AlReO4 (C2/m) was studied in DFT (r2SCAN), where its magnetic moment per atom equals 0.00 Bohr magnetons per atom.
Within DFT (r2SCAN), BaGa₂GeS₆ (P1) is found to have a crystal density of 3.80 g/cc, a decomposition energy (negative if stable) of -9 meV/atom and a crystal binding energy relative to isolated atoms of 4.04 eV atom⁻¹. As measured, BaGa2GeS6 (trigonal, R3) has a density of 3.89 g/cm³ (X-ray density).
Y₂MgS₄ (Cmc2₁) was studied in DFT (r2SCAN), where its crystal density equals 3.63 g/cc, its decomposition energy (negative if stable) equals 24 meV/atom and its crystal binding energy relative to isolated atoms equals 5.28 eV atom⁻¹. Experiment gives it a density of 3.63 g/cm³ (MnY2S4 type, X-ray).
Within DFT (PBEsol), ferroelectric LiNbO3 (R3c) (at 4 GPa) is found to have a relative volume change of -3.145 %.
CdTe ((001) in-plane biaxial strain of -0.5%) was studied in DFT (PBEsol), where its Poisson's ratio (Voigt–Reuss–Hill average) equals 0.351, its aggregate compressional wave velocity VP equals 3.242 km/s, its transverse sound velocity vt of the polycrystalline aggregate equals 1.552 km/s and its elastic-constant Debye temperature TD equals 160.1 K. As measured, unstrained CdTe (F-43m) has a Debye temperature of 162.7 K (single crystal, from elastic constants). As measured, unstrained CdTe (zincblende, F-43m) has a Poisson's ratio of 0.41, a longitudinal speed of sound of 3.4 km/s (300 K) and a transverse speed of sound of 1.7 km/s (300 K).
K₂CuCoF₆ (P4₂/mcm) was studied in r2SCAN+U, where its magnetic moment per atom equals 0.20 Bohr magnetons per atom.
Within DFT (r2SCAN), Ce₃Ni₂B₂N₃ (I4/mmm) (NM calculation) is found to have a bulk modulus K of 180 GPa.
Within DFT (r2SCAN), AlRu (P6₃/mmc) is found to have a V/N of 13.8 Å3/atom. Measurements on AlRu (Pm-3m) find a volume of 13.39 Å³/atom (diffraction).
Mg₂AsCl (P3m1) was studied in r2SCAN+D3(BJ), where its V/N equals 22.5 Å3/atom.
CsNa₂MgP (P4/nmm) was studied in r2SCAN+rVV10, where its V/N equals 34.7 Å3/atom.
Within DFT (PBE), FeAl₂O₄ (Fd-3m) is found to have a crystal density of 4.17 g/cc, a decomposition energy (negative if stable) of 71 meV/atom, a crystal binding energy relative to isolated atoms of 5.84 eV atom⁻¹ and a density of states at the Fermi level of 1.19 per eV per atom. In experiments on it, the density is 4.26 g/cm³ (hercynite (spinel)).
Tl₂Ba₂Se₃ (R-3m) was studied in hybrid DFT (HSE06), where its theoretical direct gap Eg^dir equals 2.35 eV.